First-principles data

| Crystal | Symmetry | Method | Debye temperature [K] | measured |
|---|---|---|---|---|
| hcp hafnium | P6₃/mmc, #194 | r²SCAN0 | 291 | Debye temperature = 240.1 K (from elastic constants, ultrasonic interferometry) |